{"compound": "La2Pt3CuAs4", "space_group": "P-4m2", "method": "DFT (r2SCAN)", "E_hull [meV/atom]": 85, "cohesive energy Ec [eV per atom]": 5.00, "density of states at the Fermi level [per eV per atom]": 0.26, "bare Sommerfeld coefficient [mJ/(mol K²)]": 6.0, "crystal density [g/cm3]": 10.41, "formation enthalpy with spin-orbit coupling [eV per atom]": -0.962}
{"compound": "La8Ir4Pd", "space_group": "C2/m, #12", "method": "DFT (r2SCAN)", "E_hull [meV/atom]": 13, "cohesive energy Ec [eV per atom]": 5.65, "density of states at the Fermi level [per eV per atom]": 0.78, "bare Sommerfeld coefficient [mJ/(mol K²)]": 23.9, "crystal density [g/cm3]": 8.07, "formation enthalpy with spin-orbit coupling [eV per atom]": -0.693}
{"compound": "distrontium rhodate (Sr2RhO4)", "space_group": "I41/acd, #142", "method": "DFT (r2SCAN)", "E_hull [meV/atom]": 0.0, "cohesive energy Ec [eV per atom]": 5.13, "density of states at the Fermi level [per eV per atom]": 0.37, "bare Sommerfeld coefficient [mJ/(mol K²)]": 6.09, "crystal density [g/cm3]": 5.93, "experiment": "Sommerfeld coefficient 17.71 mJ/(mol K²) (from 1.5 to 7 K, from the heat capacity, on a single crystal)"}
{"compound": "Nb3Mo2Rh", "space_group": "Cmmm, #65", "method": "DFT (r2SCAN)", "E_hull [meV/atom]": 12, "cohesive energy Ec [eV per atom]": 6.24, "density of states at the Fermi level [per eV per atom]": 0.54, "bare Sommerfeld coefficient [mJ/(mol K²)]": 7.68, "crystal density [g/cm3]": 9.66}
{"compound": "Y6Cu5Ag", "space_group": "Cmmm, #65", "method": "DFT (r2SCAN)", "E_hull [meV/atom]": 24, "cohesive energy Ec [eV per atom]": 4.15, "density of states at the Fermi level [per eV per atom]": 0.54, "bare Sommerfeld coefficient [mJ/(mol K²)]": 15.2, "crystal density [g/cm3]": 6.23}
{"compound": "CaRhPdGa2", "space_group": "I-4m2, #119", "method": "DFT (r2SCAN)", "E_hull [meV/atom]": 8, "cohesive energy Ec [eV per atom]": 4.23, "density of states at the Fermi level [per eV per atom]": 0.37, "bare Sommerfeld coefficient [mJ/(mol K²)]": 4.40, "crystal density [g/cm3]": 7.05}
{"compound": "CaZrGe2O7", "space_group": "C2, #5", "system": "element: Ca", "method": "r2SCAN, harmonic, at constant volume", "r2SCAN harmonic phonon heat capacity at 298 K [J/(mol K)]": 202}
{"compound": "TiPt2Se3Te3", "space_group": "P31m, #157", "system": "+2.4% equibiaxial strain in (0001)", "method": "PBEsol+DMFT", "electronic specific heat coefficient Cel/T [mJ/(mol K²)]": 2.196}
{"compound": "CuSiPS", "space_group": "R3m", "method": "PET-OMAD-S (machine-learned potential)", "entropy (298.15 K) [J/(mol K)]": 98.20}
{"compound": "SrSbBr", "space_group": "P21/m, #11", "method": "r2SCAN+rVV10", "E_hull [meV/atom]": 0.0, "cohesive energy Ec [eV per atom]": 3.73, "density of states at the Fermi level [per eV per atom]": 0.015, "bare Sommerfeld coefficient [mJ/(mol K²)]": 0.09, "crystal density [g/cm3]": 5.31, "formation enthalpy with spin-orbit coupling [eV per atom]": -1.654}
{"compound": "alpha-gallium(III) phosphate (GaPO4)", "method": "DFT (r2SCAN)", "Cv (T = 50 K) [J/(mol K)]": 18.0, "Cv (T = 100 K) [J/(mol K)]": 40.8, "Cv (T = 200 K) [J/(mol K)]": 73.8, "Cv (T = 298 K) [J/(mol K)]": 95.4, "Cv (T = 600 K) [J/(mol K)]": 127.8, "Cv (T = 1000 K) [J/(mol K)]": 140.4, "experiment": "heat capacity 92.4 J/(mol K) (alpha-quartz type, single crystal, 298 K)"}
{"compound": "La3Pd2Si2N3", "space_group": "I4/mmm, #139", "method": "DFT (r2SCAN)", "E_hull [meV/atom]": 4, "cohesive energy Ec [eV per atom]": 5.68, "density of states at the Fermi level [per eV per atom]": 0.39, "bare Sommerfeld coefficient [mJ/(mol K²)]": 9.1, "crystal density [g/cm3]": 7.04}
{"compound": "RbSmP4O12", "space_group": "C2/c, #15", "method": "DFT (r2SCAN)", "S_vib(50 K) [J/(mol K)]": 32, "S_vib(100 K) [J/(mol K)]": 97, "S_vib(200 K) [J/(mol K)]": 221, "S_vib(298 K) [J/(mol K)]": 324, "S_vib(600 K) [J/(mol K)]": 562, "S_vib(1000 K) [J/(mol K)]": 769}
{"compound": "Mn2Ir", "space_group": "Cmcm, #63", "method": "DFT (r2SCAN)", "Cv (T = 50 K) [J/(mol K)]": 17.4, "Cv (T = 100 K) [J/(mol K)]": 44.7, "Cv (T = 200 K) [J/(mol K)]": 64.8, "Cv (T = 298 K) [J/(mol K)]": 69.9, "Cv (T = 600 K) [J/(mol K)]": 73.5, "Cv (T = 1000 K) [J/(mol K)]": 74.4}
{"compound": "HfZr2TiN4", "space_group": "C2", "method": "PBEsol+DMFT", "electronic specific heat coefficient Cel/T [mJ/(mol K²)]": 8.200}
{"compound": "InZrSe2", "space_group": "P-3m1, #164", "method": "r2SCAN+rVV10", "E_hull [meV/atom]": 45, "cohesive energy Ec [eV per atom]": 4.64, "density of states at the Fermi level [per eV per atom]": 0.37, "bare Sommerfeld coefficient [mJ/(mol K²)]": 3.52, "crystal density [g/cm3]": 6.05}
{"compound": "BaFeGa3", "space_group": "Pm-3m, #221", "method": "DFT (r2SCAN)", "E_hull [meV/atom]": 126, "cohesive energy Ec [eV per atom]": 3.35, "density of states at the Fermi level [per eV per atom]": 0.34, "bare Sommerfeld coefficient [mJ/(mol K²)]": 3.95, "crystal density [g/cm3]": 6.29}
{"compound": "Pd4Ga3Al", "space_group": "R3", "method": "DFT (r2SCAN)", "E_hull [meV/atom]": 2, "cohesive energy Ec [eV per atom]": 4.29, "density of states at the Fermi level [per eV per atom]": 0.26, "bare Sommerfeld coefficient [mJ/(mol K²)]": 4.88, "crystal density [g/cm3]": 9.38}
{"compound": "Li9Al4Sn5", "space_group": "P-3m1", "method": "DFT (r2SCAN)", "E_hull [meV/atom]": 112, "cohesive energy Ec [eV per atom]": 2.70, "density of states at the Fermi level [per eV per atom]": 0.20, "bare Sommerfeld coefficient [mJ/(mol K²)]": 8.3, "crystal density [g/cm3]": 3.65, "formation enthalpy with spin-orbit coupling [eV per atom]": -0.205}
{"compound": "MoMnSb", "space_group": "F-43m, #216", "method": "DFT (r2SCAN)", "E_hull [meV/atom]": 284, "cohesive energy Ec [eV per atom]": 3.67, "density of states at the Fermi level [per eV per atom]": 0.07, "bare Sommerfeld coefficient [mJ/(mol K²)]": 0.48, "crystal density [g/cm3]": 8.87, "formation enthalpy with spin-orbit coupling [eV per atom]": 0.131}
{"compound": "DyWO4Cl", "space_group": "C2/m", "method": "DFT (r2SCAN)", "Cv (T = 50 K) [J/(mol K)]": 37.1, "Cv (T = 100 K) [J/(mol K)]": 79.1, "Cv (T = 200 K) [J/(mol K)]": 119.0, "Cv (T = 298 K) [J/(mol K)]": 137.9, "Cv (T = 600 K) [J/(mol K)]": 161.0, "Cv (T = 1000 K) [J/(mol K)]": 169.4}
{"compound": "9R elemental lithium", "space_group": "R-3m, #166", "method": "r2SCAN with the coupling to phonons", "Sommerfeld coefficient γ (r2SCAN, SOC-corrected where applicable) [mJ/(mol K²)]": 1.51, "experiment": "Li (bcc, Im-3m): Sommerfeld coefficient 1.63 mJ/(mol K²)"}
{"compound": "AlV2Se4", "space_group": "Fd-3m, #227", "method": "DFT (r2SCAN)", "E_hull [meV/atom]": 31, "cohesive energy Ec [eV per atom]": 4.29, "density of states at the Fermi level [per eV per atom]": 0.75, "bare Sommerfeld coefficient [mJ/(mol K²)]": 12.39, "crystal density [g/cm3]": 4.95}
{"compound": "Rb3PbCl5", "space_group": "Pnma", "method": "r2SCAN+rVV10", "Cv (T = 50 K) [J/(mol K)]": 117.0, "Cv (T = 100 K) [J/(mol K)]": 181.8, "Cv (T = 200 K) [J/(mol K)]": 212.4, "Cv (T = 298 K) [J/(mol K)]": 218.7, "Cv (T = 600 K) [J/(mol K)]": 223.2, "Cv (T = 1000 K) [J/(mol K)]": 224.1}
{"compound": "La6ZnAl3", "space_group": "P21/m, #11", "method": "DFT (r2SCAN)", "E_hull [meV/atom]": 48, "cohesive energy Ec [eV per atom]": 3.89, "density of states at the Fermi level [per eV per atom]": 0.79, "bare Sommerfeld coefficient [mJ/(mol K²)]": 18.7, "crystal density [g/cm3]": 5.66}
{"compound": "Ag2CrF6", "space_group": "P-1", "method": "r2SCAN+U", "S_vib(50 K) [J/(mol K)]": 42.3, "S_vib(100 K) [J/(mol K)]": 102.6, "S_vib(200 K) [J/(mol K)]": 201.6, "S_vib(298 K) [J/(mol K)]": 275.4, "S_vib(600 K) [J/(mol K)]": 420.3, "S_vib(1000 K) [J/(mol K)]": 532.8}
{"compound": "YNb2B6", "space_group": "P6/mmm", "method": "PBEsol+DMFT", "electronic specific heat coefficient Cel/T [mJ/(mol K²)]": 5.319}
{"compound": "K2U2TiS6", "space_group": "C2/m, #12", "method": "r2SCAN+rVV10", "E_hull [meV/atom]": 53, "cohesive energy Ec [eV per atom]": 5.10, "density of states at the Fermi level [per eV per atom]": 0.31, "bare Sommerfeld coefficient [mJ/(mol K²)]": 8.1, "crystal density [g/cm3]": 4.54, "formation enthalpy with spin-orbit coupling [eV per atom]": -1.718}
{"compound": "Ag6ZnSb", "space_group": "P4/mmm, #123", "method": "DFT (r2SCAN)", "E_hull [meV/atom]": 70, "cohesive energy Ec [eV per atom]": 2.61, "density of states at the Fermi level [per eV per atom]": 0.30, "bare Sommerfeld coefficient [mJ/(mol K²)]": 5.76, "crystal density [g/cm3]": 9.65, "formation enthalpy with spin-orbit coupling [eV per atom]": 0.046}
{"compound": "Sc5CuZn4", "space_group": "P4/mmm, #123", "method": "DFT (r2SCAN)", "E_hull [meV/atom]": 1, "cohesive energy Ec [eV per atom]": 3.37, "density of states at the Fermi level [per eV per atom]": 0.72, "bare Sommerfeld coefficient [mJ/(mol K²)]": 17.0, "crystal density [g/cm3]": 5.03}
{"compound": "NiPtTe2", "space_group": "R3m", "method": "r2SCAN+rVV10", "E_hull [meV/atom]": 79, "cohesive energy Ec [eV per atom]": 4.25, "density of states at the Fermi level [per eV per atom]": 0.48, "bare Sommerfeld coefficient [mJ/(mol K²)]": 4.48, "crystal density [g/cm3]": 9.90, "formation enthalpy with spin-orbit coupling [eV per atom]": -0.225}
{"compound": "BaPd2Sn2", "space_group": "C2/m, #12", "method": "DFT (r2SCAN)", "E_hull [meV/atom]": 7, "cohesive energy Ec [eV per atom]": 4.10, "density of states at the Fermi level [per eV per atom]": 0.51, "bare Sommerfeld coefficient [mJ/(mol K²)]": 6.05, "crystal density [g/cm3]": 7.70, "formation enthalpy with spin-orbit coupling [eV per atom]": -0.742}